Calculated properties

Formula	Symmetry	System	Method	Result	measured
orthorhombic Y4SiPTeSe	Imma	ordering with C2/m symmetry, 50% of pairs unlike	SevenNet-0 (machine-learned potential)	V/N 25.7 Å^3/atom	-
triclinic BiInTa2O8	P-1	at 300 kelvin	DFT-r2SCAN	cubic-to-harmonic force ratio in percent at classical thermal displacements 14; % of heat-carrying phonon scattering from 4ph processes 13; coherence contribution to lattice thermal conductivity in percent 27	-
β′-TaRu	-	-	DFT-r2SCAN	elastic shear modulus 81 GPa; Young's modulus E 220 GPa	Young's modulus 250 GPa (L1_0)
rhombohedral BiAm3Ru4O14	R-3m	-	DFT-r2SCAN	worst-axis resistivity scaling figure of merit ρ0 × λ 68.6 ×10⁻¹⁶ Ω m²; current spin polarisation P 96 %	-
monoclinic C7H3CdNO4	P2_1/c	-	r2SCAN+rVV10 shifted to the HSE06 gap	refractive index at 589 nm at 41° to the c axis 1.65; 589 nm refractive index along an indicatrix axis inclined at 18° to a 1.96; refractive index for 589 nm light polarised parallel to the b-axis 1.96	-
trigonal SiBiSe3	P-31m	-	DFT (LDA)	min. optical phonon freq. at Γ (imag. as negative) 26.86 1/cm	-
Cr2P4O13	P21/c	-	r2SCAN+U	rms displacement u_rms of O along [100] at T = 298 K 0.090 Å; square root of the b-axis mean-square displacement of O at 298 K 0.091 Å; rms vibrational amplitude of oxygen in the c direction at 298 K 0.094 Å	-
stannite-type Cu2CdSiTe4	-	-	HSE06 + SOC	intrinsic thermopower at 600 K with a scattering rate proportional to the density of states -523 uV/K; intrinsic thermopower at 900 K with a scattering rate proportional to the density of states -364 uV/K	-
La2Pd3PtGa4	P-4m2	-	DFT-r2SCAN	ε2 at 3 eV excluding the intraband (Drude) term 6.6; ε2 at 5 eV excluding the intraband (Drude) term 6.7	-
orthorhombic Sc6Rh2Al	Immm	-	DFT-r2SCAN	ε2 at 0.5 eV excluding the intraband (Drude) term 58; ε2 at 0.75 eV excluding the intraband (Drude) term 50; ε2 at 1 eV excluding the intraband (Drude) term 43; ε2 at 1.25 eV excluding the intraband (Drude) term 34; ε2 at 1.5 eV excluding the intraband (Drude) term 29; ε2 at 2 eV excluding the intraband (Drude) term 19	-
monoclinic InAl2Cl8	C2/m	-	r2SCAN+rVV10	energy above hull (E_hull) 102 meV/atom; cohesive energy per atom 3.49 eV/atom; density ρ 2.48 g/cm³	-
monoclinic C2H4LiO5P	P2_1/c	-	r2SCAN+rVV10	me* (DOS) 8.5 m_0; 300 K effective density of conduction-band states NC 6.2e+20 per cm³; energy of the next conduction band above the lowest one 0.00 eV; hole effective mass mh* 16 m_0; effective hole mass for density of states calculations 15 m_0; VB effective density of states at room temperature 1.5e+21 per cm³	-
trigonal La3MgIn2	P-3m1	-	DFT-r2SCAN	ħω_ph at 50% of cumulative ρ(77 K) 5.5 meV	-
tetragonal TiPt6Pd	P4/mmm	-	LDA (VWN)+SOC	calculated energy band gap 0.00 eV	-
orthorhombic MoRu	Pmmn	-	DFT-HSE06	electronic density of states near the Fermi level (within about 0.4 eV) 0.725 states/eV per atom	-
monoclinic Ca5B3O9F	Cm	-	MACE-MPA-0 (machine-learned potential)	V/N 13.0 Å^3/atom	volume 12.59 Å³/atom (diffraction)